First-principles data

| formula | symmetry | system | theory | remark | result | expt. |
|---|---|---|---|---|---|---|
| HfV3N4 | P4/mmm, tetragonal | - | PBEsol | - | density of states within about 0.2 eV of the Fermi level 0.790 states/eV per atom; shear modulus (Hill average) 159.7 GPa; Young's modulus (Hill average) 406.1 GPa; elastic constant C11 509.5 GPa; elastic constant C12 253.7 GPa; elastic constant C13 142.3 GPa | - |
| TlCuS | Pnma, orthorhombic | - | r2SCAN+rVV10 | - | volume 23 Å³/atom | - |
| CsRbSe | P4/mmm, tetragonal | - | HSE06 | - | calculated band gap 2.7 eV | - |
| AuTe2Cl | Cmcm | - | HSE06 | - | calculated band gap 0.0 eV | - |
| CuGa5Se8 | P-42m, tetragonal | - | r²SCAN | - | mean electron effective mass 0.16 m_e | - |
| PbGe2Br3Cl3 | P3, trigonal | - | optB86b-vdW | - | formation energy -0.9 eV/atom | - |
| CsAu2As | Imma, orthorhombic | - | r²SCAN | - | density 6.56 g/cm³; cohesive energy 3.02 eV/atom | - |
| slaked lime | Pnma, orthorhombic | - | PBE | - | volume 11 Å³/atom | Ca(OH)2 (P-3m1): volume = 10.96 Å³/atom (diffraction) |
| KSiB3 | Pnnm, orthorhombic | - | r2SCAN+rVV10 | - | volume 13 Å³/atom | - |
| WNbMo2 | P2/m, monoclinic | - | r²SCAN | - | density of states within about 0.2 eV of the Fermi level 0.430 states/eV per atom; mean Fermi velocity 7.713 10⁵ m/s; shear modulus (Hill average) 114.4 GPa; Young's modulus (Hill average) 299.1 GPa; Drude plasma energy (mean over directions) 7.126 eV; resistivity times mean free path, ρλ (mean over directions) 9.179 10⁻¹⁶ Ω m² | - |
| Na2CaSiO4 | Pc | - | PBEsol | - | calculated band gap 3.6 eV | - |
| Mg5(OH)10·18H2O | P1 | - | r²SCAN | - | net magnetic moment 0.0 μB/atom | - |
| aluminum arsenide | - | -1.6% biaxial strain in the (110) plane | r²SCAN | - | hole mass (harmonic mean over directions) 0.274 m_e; energy relative to the unstrained cell 6.132 meV/atom; mean in-plane stress, positive in tension -2.670 GPa | - |
| magnesium telluride | P4/nmm, tetragonal | - | HSE06+D3 | - | volume 27 Å³/atom | MgTe (P63mc): volume = 33.00 Å³/atom (diffraction) |
| RbLiP | I4/mmm, tetragonal | - | r2SCAN+rVV10 | - | density 2.72 g/cm³; energy above competing phases 96 meV/atom; cohesive energy 2.52 eV/atom | - |
| potassium hexachlorotechnetate | P-3m1, trigonal | - | r2SCAN+rVV10 | - | net magnetic moment 0.0 μB/atom | - |
| TbNi2As2 | P4/nmm, tetragonal | - | a learned potential, quasi-harmonic to first order, on a structure that the potential relaxed and DFT didn't | - | mean linear thermal expansion at 300 K by a learned potential 13.0 10⁻⁶/K; mean Grüneisen parameter at 300 K by a learned potential 2.12; thermal pressure coefficient at 300 K by a learned potential 5.24 MPa/K; thermal expansion along a at 300 K by a learned potential 18.1 10⁻⁶/K; thermal expansion along b at 300 K by a learned potential 18.1 10⁻⁶/K; thermal expansion along c at 300 K by a learned potential 2.8 10⁻⁶/K | - |
| Al2PbGeI2 | P3m1, trigonal | free-standing 2D crystal, 2 layers | PBE+D3(BJ) | doubtful | cleavage energy 0.4 J/m2 | - |
| GdIr6SnB2 | P4/mmm, tetragonal | - | PBE | - | density 16.12 g/cm³; energy above competing phases 148 meV/atom; cohesive energy 6.63 eV/atom; states at Fermi level 0.48 per eV per atom | - |
| MgZn3Si4O12 | C2, monoclinic | - | PBE0 | doubtful: it includes the strain energy of another functional's geometry | energy of mixing from ZnSiO3 and MgSiO3 in the Ibam structure -2.040 meV/atom | - |
| PbZr2GeO8 | I-42m | - | r²SCAN | - | electronic permittivity 5.49; lowest optical vibration 133 cm⁻¹; highest vibration at Γ, with the longitudinal shift 759 cm⁻¹; largest principal refractive index 2.36; largest principal Born charge of Zr 5.81 e | - |
| TaFeSi | P-62m | - | r²SCAN | - | net magnetic moment 0.0 μB/atom | - |
| CaP2N4 | I-4 | - | r²SCAN | - | density 3.12 g/cm³; cohesive energy 5.00 eV/atom | - |
| Heusler ScPd2Sn | Fm-3m, cubic | - | r²SCAN | - | density 8.94 g/cm³; cohesive energy 4.76 eV/atom; states at Fermi level 0.42 per eV per atom | - |